1. NaBa2TcH6 (P-3m1): PBEsol formation energy from the elements -0.40 eV per atom
2. Na3POS3 (Cmc21): r²SCAN+rVV10 formation energy from the elements -1.41 eV per atom
3. Ba2LaTaO6 (barium lanthanum tantalum oxide) (C2/m, No. 12): r2SCAN formation energy from the elements -3.38 eV per atom
4. VBi4Al7O18 (vanadium bismuth aluminum oxide) (P2, No. 3): PBE+U formation energy from the elements -2.78 eV per atom
5. Fe5 Li4 O24 P6 (Pc, No. 7): r²SCAN+U formation energy from the elements -2.32 eV per atom
6. ScWN3 (scandium tungsten nitride) (R3c, No. 161): r2SCAN formation energy from the elements -1.10 eV per atom
7. Heusler Cu2TiIn: r²SCAN+rVV10 formation energy from the elements -0.17 eV per atom
8. intermetallic MgHg2 (I4/mmm, No. 139): r2SCAN formation energy from the elements -0.13 eV per atom [measured: formation enthalpy -60.5 kJ/mol (298 K, Knudsen effusion mass spectrometry)]
9. Cl3 O1 S1 (P1, No. 1): r2SCAN formation energy from the elements -0.51 eV per atom
10. RbCaAs (rubidium calcium arsenide) (P4/nmm, No. 129): r²SCAN+rVV10 formation energy from the elements -1.04 eV per atom
11. intermetallic PdCuAu2 (P4/nmm, No. 129): r2SCAN formation energy from the elements -0.05 eV per atom
12. Li2FeCrO4 (lithium iron chromium oxide) (C2/c, No. 15): PBE formation energy from the elements -1.82 eV per atom
13. intermetallic PtBe2 (P6222, No. 180): r2SCAN formation energy from the elements -0.64 eV per atom
14. O3 Sb2 (C2/m, No. 12): r²SCAN+rVV10 formation energy from the elements -1.43 eV per atom [measured: Sb4O6 (solid I): formation enthalpy -1417.1 kJ/mol, or -1.4687 eV/atom (298 K)]
15. delafossite LuAgO2 (R-3m, No. 166): r2SCAN formation energy from the elements -2.46 eV per atom
16. F2 O1 Te1 (Pnma, No. 62): r²SCAN+rVV10 formation energy from the elements -1.85 eV per atom
17. NaLi2F3 (P2/m): PBEsol formation energy from the elements -2.81 eV per atom
18. SrZn2Sb2 (strontium zinc antimonide) (P-3m1, No. 164): r2SCAN formation energy from the elements -0.60 eV per atom
19. ordered Zr0.5Ti0.5O2 (Pc, No. 7): PBE formation energy from the elements -3.21 eV per atom [measured: ZrTiO4 (orthorhombic alpha-PbO2 type, disordered, Pbcn): formation enthalpy -2015 kJ/mol (powder, 298 K, oxide-melt solution calorimetry with tabulated oxide enthalpies)]
20. Tb4Co7Ge6 (terbium cobalt germanide) (Im-3m, No. 229): PBE formation energy from the elements -0.53 eV per atom
21. Tl2BiInS4 (Imma): r2SCAN formation energy from the elements -0.55 eV per atom
22. LiSr2AlSi2 (lithium strontium aluminum silicide) (Ibam, No. 72): r2SCAN formation energy from the elements -0.49 eV per atom
23. Mo5As4 (molybdenum arsenide) (I4/m, No. 87): r2SCAN formation energy from the elements -0.32 eV per atom
24. Na2Hg3F12 (sodium mercury fluoride) (P-1, No. 2): r2SCAN formation energy from the elements -1.60 eV per atom
25. WSiC2 (P-4m2): optB88-vdW (remark: doubtful: it includes the strain energy of another functional's geometry) formation energy from the elements 0.21 eV per atom
26. ZrTiGa (P63/mmc): r2SCAN formation energy from the elements -0.47 eV per atom
27. Li2TcN3 (lithium technetium nitride) (C2/m, No. 12): r2SCAN formation energy from the elements -0.15 eV per atom
28. CuFeS2 (copper iron sulfide) (I-42d, No. 122): PBE formation energy from the elements -0.38 eV per atom [measured: formation enthalpy -194.9 kJ/mol (chalcopyrite, 298 K)]
29. Mo1 O6 Te1 Zn1 (P21212, No. 18): HSE06 formation energy from the elements -1.52 eV per atom
30. Bi1 I1 Li2 O2 (Amm2, No. 38): r²SCAN+rVV10 formation energy from the elements -1.53 eV per atom
31. Ba1 O3 S1 (P21/m, No. 11): PBE0 formation energy from the elements -2.27 eV per atom [measured: formation enthalpy -281.9 kcal/mol (298 K)]
32. Sr2ScNbO6 (strontium scandium niobium oxide) (P21/c, No. 14): r2SCAN formation energy from the elements -3.42 eV per atom